Compound	Space group	System	experiment	Functional	Remark	Result
Gd3SbO3	C2/m	-	-	DFT-PBE	-	energy of formation -2.80 eV per atom
LaAu2	No. 139	-	-	r2SCAN+rVV10	-	net moment 0.00 μB per atom
Li4AgCl5	No. 139	-	-	r2SCAN+rVV10	-	holes' distance to the next band at their edge 1.14 eV; electrons' least distance to the next band, among the states near their edge 2.37 eV; holes' least distance to the next band, among the states near their edge 1.05 eV; distance from the electrons' edge to the other spin's 0.00 eV; distance from the holes' edge to the other spin's 0.00 eV; mean mass of the heavier carrier 0.59 mₑ
NaCdIn2Sn	No. 129	-	-	DFT-r2SCAN	-	density 5.72 g/cm³; cohesive energy 2.18 eV/atom; states at Fermi level 0.19 per eV per atom
CoPt	-	(11-20) film, about 8 Å thick ({110} on the underlying cubic axes), with Ir for the outermost Co	-	optB88-vdW	-	density of states within about 0.2 eV of the Fermi level 1.393 states/eV per atom; spin polarisation near the Fermi level -27.72 %; largest spin moment on one atom 1.798 μB
Ca2TiGeO6	No. 123	-	-	DFT-PBE	-	mean electron mass 0.42 electron masses
LiCr2AsO6	No. 146	element: Li	-	r2SCAN+U	-	energy above rivals once emptied of Li 186 meV per atom
3C-SiC	F-43m	+1.8% shear strain between [001] and [110]	unstrained SiC (3C (zinc blende), F-43m): highest zone-centre phonon 797.5 cm⁻¹ (292 K, FTIR reflectance)	DFT-PBEsol	without LO-TO splitting	top optical phonon 796 cm⁻¹
NiZrTiN2	No. 107	-	-	DFT-r2SCAN	-	density 6.74 g/cm³; energy above competing phases 96 meV/atom; cohesive energy 6.38 eV/atom; states at Fermi level 0.48 per eV per atom
AlB2-type TiB2	P6/mmm	at 4.5 GPa	TiB2 (P6/mmm) at ambient pressure: resistivity 6.6 μΩ cm (single crystal, 298 K, four-point ac impedance), resistivity 6.5 μΩ cm (single crystal, along c, 293 K)	DFT-PBEsol	doubtful	resistivity from phonons at 300 K (in the basal plane) 5.665 μΩ cm; resistivity from phonons at 300 K (along c) 7.085 μΩ cm
ordered Cs0.5Rb0.5Cl	No. 123	-	-	r2SCAN+rVV10	-	density 3.79 g/cm³; energy above competing phases 5 meV/atom; cohesive energy 3.36 eV/atom
CaDyScSe4	No. 10	-	-	r2SCAN+rVV10	-	energy of formation -2.14 eV per atom
TlFe2Te2	No. 65	-	-	DFT-r2SCAN	-	largest atomic moment 3.04 μB; magnetisation 0.00 T
Os2NbGa	Fm-3m	-	-	DFT-r2SCAN	-	net moment 0.00 μB per atom
Lu2Ir2Ge	No. 71	-	-	r2SCAN+rVV10	-	density 14.18 g/cm³; energy above competing phases 92 meV/atom; cohesive energy 6.61 eV/atom; states at Fermi level 0.53 per eV per atom
Na4CuMn5O10	No. 2	-	-	DFT-r2SCAN	-	density 4.62 g/cm³; energy above competing phases 51 meV/atom; cohesive energy 4.55 eV/atom
rhombohedral KIO3	-	-	-	G0W0 from r2SCAN (with r2SCAN's spin-orbit coupling added)	-	theoretical least direct gap by G0W0 with spin-orbit coupling 4.51 eV; theoretical excess of the least direct gap over the band gap by G0W0 with spin-orbit coupling 0.00 eV
SrGeN2	No. 15	-	-	DFT-r2SCAN	-	density 4.82 g/cm³; cohesive energy 4.46 eV/atom
Ba3AsBr3	P2/m	-	-	DFT-r2SCAN	-	energy of formation -2.15 eV per atom
L1₁-ordered PtCu	-	-	-	DFT-PBEsol	doubtful	density of states within about 0.2 eV of the Fermi level 0.424 states/eV per atom
CsFeSeS	No. 12	-	-	DFT-HSE06	-	theoretical least direct gap 2.35 eV
LaPoF(10-13) surface	No. 194	-	-	r2SCAN+rVV10	-	surface energy 0.74 J/m²
MoCrNi2P4	No. 187	-	-	DFT-r2SCAN	-	largest atomic moment 1.24 μB; magnetisation 0.00 T; size of the spin polarisation at Fermi level 0.0 %; lead of parallel spins over the best other order -15 meV per magnetic atom
Ge3TeI2Br2	No. 164	-	-	r2SCAN+rVV10	-	energy of formation -0.30 eV per atom
Cu2BeSnS4	No. 121	-	-	the Wannier-Mott model (on r2SCAN's masses and permittivity)	-	radius of the exciton by the Wannier-Mott model 45.6 Å; binding energy of the exciton by the Wannier-Mott model 0.018 eV
stannite Cu2ZnSiTe4	No. 121	-	-	r2SCAN+rVV10	without LO-TO splitting	top optical phonon 352 cm⁻¹
CsTaTe2	No. 11	-	-	DFT-r2SCAN	-	density 7.41 g/cm³; cohesive energy 3.92 eV/atom; states at Fermi level 0.289 per eV per atom
defect chalcopyrite HgGa2S4	No. 82	-	-	an optimally tuned hybrid (PBE-based)	-	tuned share of exact exchange at short range 26.1 %; spread of the Wannier function that it's tuned on 2.36 Å²
spinel MgRh2O4	Fd-3m	-	-	DFT-PBE	-	mean electron mass 0.60 electron masses
K2Ni3Se4	No. 69	-	-	DFT-HSE06	-	theoretical band gap 1.61 eV
H3PO2	P21212	-	-	DFT-PBE	-	net moment 0.00 μB per atom
NiPt(CN)6	No. 225	-	-	DFT-r2SCAN	-	density 2.42 g/cm³; energy above competing phases 349 meV/atom; cohesive energy 5.73 eV/atom